Simulation summary

When potassium arsenide (space group P6$_3$/mmc, hexagonal) is calculated with vdW-DF-cx, the E$_f$ is -0.4 eV per atom. When it is measured, the formation enthalpy is -190 kJ/mol (298 K, thermochemical tables).
When Be$_2$ZnN$_2$ (space group I4/mmm, tetragonal) is calculated with r²SCAN, the DOS effective mass of electrons m$_{de}$ is 1.44 mₑ, the lightest principal electron mass is 0.50 mₑ, the maximum directional electron effective mass is 0.57 mₑ, the energy separation to the next conduction band at the CBM is 4.02 eV, the valence-band DOS effective mass is 1.86 mₑ and the hole effective mass in the lightest direction is 1.04 mₑ.
When CdAg$_2$Au (space group P-3m1, trigonal) is calculated with PET-MAD-S 1.6 (machine-learned potential), the shear modulus (VRH average) is 23.18 GPa, the VRH Young's modulus is 64.05 GPa, the C$_{11}$ is 119.5 GPa, the C$_{12}$ is 80.31 GPa, the C$_{13}$ is 68.73 GPa and the C$_{33}$ is 138.8 GPa.
When Ba$_3$I$_5$Cl (space group Amm2, orthorhombic) is calculated with r²SCAN, of the electrons alone, the birefringence magnitude is 0.041 and the refractive index is 1.985.